Simulation summary

Calculations on GaPd2Tb (Pnma, no. 62) with DFT (r2SCAN) yield an imaginary part of the dielectric constant due to interband transitions at 0.5 eV of 58, an imaginary part of the dielectric constant due to interband transitions at 0.75 eV of 35, an imaginary part of the dielectric constant due to interband transitions at 1 eV of 33, an imaginary part of the dielectric constant due to interband transitions at 1.25 eV of 26, an imaginary part of the dielectric constant due to interband transitions at 1.5 eV of 23 and an imaginary part of the dielectric constant due to interband transitions at 2 eV of 19. In the lab, OsB2 (P63/mmc) shows a = 2.916, c = 7.376 Å (powder X-ray diffraction). In the lab, OsB2 (Pmmn) shows a density of 12.828 g/cm³ (X-ray). With DFT (r2SCAN), we obtain for ReB2-type OsB2 a mass density of 12.98 g/cm³, a nearest-neighbor distance averaged over all atoms of 1.977 Å, a lattice constant a of 2.930 Å, a c-axis lattice parameter of 7.292 Å and a mean distance between the osmium site and the 8 closest atoms of 2.217 Å. With HSE06 + SOC, we obtain for n-type conduction in TiSrSi2O7 (Cmcm, no. 63) a 900 K Seebeck coefficient when doped to 1e+18 carriers per cubic centimeter of -803 uV/K, a 900 K Seebeck coefficient when doped to 1e+19 carriers per cubic centimeter of -604 uV/K, a 900 K Seebeck coefficient when doped to 1e+20 carriers per cubic centimeter of -406 uV/K and a 900 K Seebeck coefficient when doped to 1e+21 carriers per cubic centimeter of -204 uV/K. Calculations on SnZnBa (P63/mmc, no. 194) with r2SCAN + SOC (remark: The undoped crystal's own electrons and holes change the coefficient by 10 μV/K or more up to 10²⁰ per cm³ at 300 K, up to 10²⁰ at 600 K and up to 10²¹ at 900 K, and the second set's often at heavier doping and lower temperature too. Those values, of which some even have their sign reversed, hang on the overlap, and on giving electrons and holes the same relaxation time. r2SCAN can close a real gap) yield an intrinsic electrical conductivity in the a direction divided by the relaxation time at 300 K of 61 ×10¹⁸ per Ω m s, an intrinsic electrical conductivity in the a direction divided by the relaxation time at 600 K of 63 ×10¹⁸ per Ω m s, an intrinsic electrical conductivity in the a direction divided by the relaxation time at 900 K of 67 ×10¹⁸ per Ω m s, a conductivity-to-relaxation-time ratio (undoped, c direction, 300 K) of 17 ×10¹⁸ per Ω m s, a conductivity-to-relaxation-time ratio (undoped, c direction, 600 K) of 17 ×10¹⁸ per Ω m s and a conductivity-to-relaxation-time ratio (undoped, c direction, 900 K) of 17 ×10¹⁸ per Ω m s. Calculations on Sr3Ba3As2P4 (P-62m, no. 189) with r2SCAN+rVV10 yield a band gap pressure coefficient of 20.9 meV/GPa, a theoretical bandgap volume deformation potential αV of -0.92 eV, a theoretical slope of the minimum direct gap vs. ln(V/V0) of 0.07 eV and a bulk modulus under hydrostatic loading of 44.0 GPa. With MS-B86bl, we obtain for Ta2NbSi6 (C222) a volume of 14.4 Å^3/atom. Calculations on BiGa2SbSe4Te2 (Cm, no. 8) (in the unit cell of In2BiSbSe4Te2) with rVV10 yield a lowest optical phonon frequency at Γ (imaginary shown as negative) of 27.57 cm⁻¹. With DFT (r2SCAN), we obtain for Rh5ZrSi (P4/mmm, no. 123) a 400–700 nm absorption cross section per volume of a sphere in water in the small-particle limit of 12 μm²/μm³ and a 700–1350 nm absorption cross section per volume of a sphere in water in the small-particle limit of 4.8 μm²/μm³. With r2SCAN+rVV10 shifted to the HSE06 gap, we obtain for ZnSeBr (P2/m, no. 10) a theoretical onset energy in excess of the band gap Eg of 0.27 eV, a photon energy hν at the 10 per micron onset of direct absorption of 4.53 eV, a direct absorption coefficient at 589 nm of 0.00 per μm and an ideal solar cell efficiency for a 0.5 μm thick absorber with direct absorption only of 6.0 %. With DFT (r2SCAN), we obtain for AlPd5Sb (P4/mmm, no. 123) an average Pd Bader charge of -0.46 e, an average Al Bader charge of 1.73 e and an average Sb Bader charge of 0.56 e. With r2SCAN+rVV10, we obtain for CdH2Cl2 (C2/m) a principal component of the electric field gradient at the chlorine site of -2.84 ×10²¹ V/m², an electric field gradient asymmetry η at the chlorine nucleus of 0.01, an absolute value of the nuclear quadrupole coupling constant of chlorine of 5.61 MHz and a highest ν_NQR(Cl) of 2.81 MHz. With r2SCAN+rVV10 with HSE06 band edges, we obtain for Br on S's site in Nb2S9 (P-1) (site 2i at 0.4 0.09 0.21, in the growth that favours it most) an E_form at the VBM (q = +1) of 1.14 eV, an E_form at the VBM (q = 0) of 1.01 eV and an E_form at the VBM (q = -1) of 1.70 eV. With r2SCAN + SOC, we obtain for electrons in Lu(OH)2Cl (P21/m) a 600 K Seebeck coefficient when doped to 1e+18 carriers per cubic centimeter of -597 uV/K, a 600 K Seebeck coefficient when doped to 1e+19 carriers per cubic centimeter of -400 uV/K, a 600 K Seebeck coefficient when doped to 1e+20 carriers per cubic centimeter of -211 uV/K and a 600 K Seebeck coefficient when doped to 1e+21 carriers per cubic centimeter of -76 uV/K. Calculations on Sn3Ge2Si7 (P3m1, no. 156) (+2% (11-20) biaxial strain) with MACE-MPA-0 (machine-learned potential) yield an E_strained − E_unstrained of 7.496 meV per atom and an avg. in-plane stress (+ = tension) of 2.401 GPa. Calculations on ZrNaRb2Cl6 (Fm-3m, no. 225) with r2SCAN+rVV10 shifted to the HSE06 gap yield a RI (long-wavelength limit) of 1.76, a high-frequency dielectric constant of 3.11, an index of refraction at 589 nm of 1.56, a photon energy hν at the 1 per micron onset of direct absorption of 1.65 eV, a theoretical onset energy in excess of the band gap Eg of 0.21 eV and a photon energy hν at the 10 per micron onset of direct absorption of 1.65 eV. Measurements on FeSb2S4 (Pnma) find a bulk modulus of 37.2 GPa (single crystal, 295 K, single-crystal X-ray diffraction to 8 GPa). With DFT (r2SCAN), we obtain for berthierite (FeSb2S4) (Pnma, no. 62) a compression modulus of 33 GPa. With vdW-DF-cx, we obtain for TlCu2InCl6 (R-3) (at 2 GPa) (remark: doubtful: it relaxed to a cell whose proportions differ from the given one's by over 8%) a lowest optical phonon frequency at Γ (imaginary shown as negative) of -32.18 cm⁻¹. Calculations on MgNi3CoO8 (P-1) with r2SCAN+U yield a magnetization M of 0.08 μ_B/atom. With DFT (r2SCAN), we obtain for LaMg10Pd2 (Fmmm) (remark: metallic, and in good metals electrons carry most of the heat) a K/G of 2.05, a speed of sound (longitudinal) of 4.83 km/s, a S-wave velocity VS of 2.63 km/s, a vm of 2.93 km/s, a TD of 312 K and a κ_min of 0.72 W m-1 K-1. Calculations on Al4PdNi2Co (R-3m, no. 166) with DFT (r2SCAN) yield an average Co Bader charge of -1.95 e, an average Ni Bader charge of -1.60 e, an average Pd Bader charge of -2.28 e and an average Al Bader charge of 1.86 e. With r2SCAN+rVV10, we obtain for CuBrCl3 (P-1, no. 2) a plasma energy of 0.42 eV, an rms band velocity at the Fermi level of 1.61 ×10⁵ m/s, a figure of merit ρ0λ of 510 ×10⁻¹⁶ Ω m², a ħω_p,min of 0.05 eV, a largest principal plasma frequency of 0.64 eV and a ρ × λ (best axis) of 241 ×10⁻¹⁶ Ω m². Experiment gives Ca3Fe2(Fe1.5V1.5)O12 (alloy, garnet, Ia-3d) a density of 4.005 g/cm³ (ceramic, X-ray density). With r2SCAN+U, we obtain for V3Fe7Ca6O24 (I-43d, no. 220) a mass density of 4.01 g/cm³ and an energy relative to competing phases of -20 meV per atom. Calculations on BP(110) with a SrO2(001) overlayer with r2SCAN+rVV10 yield an ideal work of separation (W_sep) of 1.11 J m⁻², a minimum interfacial distance of 1.31 Å and an interface dipole potential of -0.12 eV. Calculations on Ga2CoSm (Cmmm, no. 65) with DFT (r2SCAN) yield a formation energy per atom of -0.54 eV atom⁻¹. Calculations on the (001) Pd2BaAs2 surface (P4/mmm, no. 123) (terminated by a half-occupied layer of Ba, with As beneath) with DFT (r2SCAN) yield a work function φ of 1.97 eV. With DFT (r2SCAN), we obtain for AlAu4Cu2Y (R-3m, no. 166) a principal component of the electric field gradient at the aluminum site of 0.33 ×10²¹ V/m², an electric field gradient asymmetry η at the aluminum nucleus of 0.00, an absolute value of the nuclear quadrupole coupling constant of aluminum of 1.17 MHz and a highest ν_NQR(Al) of 0.350 MHz. Calculations on KI(100) with a TiS3(001) overlayer with r2SCAN+rVV10 yield an ideal work of separation (W_sep) of 0.232 J m⁻², a minimum interfacial distance of 3.45 Å and an interface dipole potential of 0.0966 eV. With r2SCAN+U, we obtain for FeBa2SbO6 (Fm-3m, no. 225) (for T = 300 K) an ω at 50% κph accumulation (100 nm grains) of 94 cm⁻¹ and an ω at 90% κph accumulation (100 nm grains) of 276 cm⁻¹. Calculations on Se_Cl in ScOCl (Pmmn, no. 59) (growth conditions giving the lowest defect formation energy) with r2SCAN+rVV10 with HSE06 band edges (remark: further charges may be stable) yield an E_form at the VBM (q = +1) of -0.48 eV, an E_form at the VBM (q = 0) of 1.38 eV and an E_form at the VBM (q = -1) of 4.38 eV. Calculations on SnO2(100) with a NiAl(110) overlayer with r2SCAN+rVV10 yield a minimum interfacial distance of 1.80 Å and an interface dipole potential of -0.95 eV. In experiments on Fe3Ge (P63/mmc), the volume is 12.21 Å³/atom (diffraction). Calculations on D019 Fe3Ge (P63/mmc) with CHGNet 0.3.0 (machine-learned potential) yield a volume of 11.9 Å^3/atom. Calculations on Al_Sn in ilmenite SnZnO3 with r2SCAN with HSE06 band edges (remark: further charges may be stable) yield a full width at half maximum of the emission band at 300 K for electron capture at charge 0 of 0.67 eV.